First-principles data

Na4TeO5 [I4] by HISS → calculated lowest direct bandgap 4.731 eV
InAlB2P4 [P3m1], -1.5% biaxial strain in the (0001) plane by HSE (remark: doubtful) → calculated lowest direct bandgap 0.631 eV
FeSeO [P21/c], at 20 gigapascals by GGA-PBEsol → calculated lowest direct bandgap 0.732 eV
calcium lead tin telluride CaPb2SnTe4 [P4/mmm] by mBEEF → calculated lowest direct bandgap 0.925 eV
Sr4As2ClBr [P2/m] by GGA-PBEsol → calculated lowest direct bandgap 1.240 eV
C2H5N3O3 [Cc], at 2 GPa by HISS → calculated lowest direct bandgap 5.424 eV
mercury chromite [I41/amd], -2% (100) biaxial strain by GGA-PBEsol (remark: doubtful: the gap is so narrow that the bands may be crossed or inverted) → calculated lowest direct bandgap 0.424 eV
BaLaS2F [P4/nmm], +1% equibiaxial strain in (100), other strain components zero by HSE → calculated lowest direct bandgap 1.360 eV, E_strained − E_unstrained 1.979 meV per atom, average in-plane stress (σxx + σyy)/2 (tensile > 0) 1.190 GPa
HfZrGe2O8 [P-42m] by GGA-PBEsol → calculated lowest direct bandgap 1.118 eV
lithium aluminum disulfide [P-3m1] by HSE → calculated lowest direct bandgap 4.415 eV
InAl5N4As2 [R3] by HSE → calculated lowest direct bandgap 2.361 eV
SrTaNO2 [Ima2], -3% (001) biaxial strain by evGW0@r2SCAN → calculated lowest direct bandgap 1.963 eV [observed: unstrained SrTaNO2 (tetragonal perovskite, I4/mcm): band gap = 2.1 eV (powder, diffuse reflectance)]
sodium lithium cadmium oxide NaLiCdO2 [P3m1], -3% (11-20) biaxial strain by r2SCANh → calculated lowest direct bandgap 2.303 eV
Cu2CdSiSTe2Se [Cm], +2.4% shear deformation between [100] and [010] by GGA-PBEsol → calculated lowest direct bandgap 0.284 eV
zirconium trisulphide [Cmcm], at 3 gigapascals by HSE06+D3 → calculated lowest direct bandgap 1.689 eV, direction-averaged hole mass mh (harmonic mean) 1.031 m0 [observed: ZrS3 (P21/m) at ambient pressure: hole mass = 0.87 m_e (along b, nano-ARPES); ZrS3 (ZrSe3 type, P21/m) at ambient pressure: smallest direct gap = 2.57 eV (single crystal, E perpendicular to b, optical absorption)]
tin bismuth niobium oxide Sn2BiNbO6 [R3], uniaxial strain ε = +4.5% along [11-20] by GW (G0W0@r2SCAN) → calculated lowest direct bandgap 3.742 eV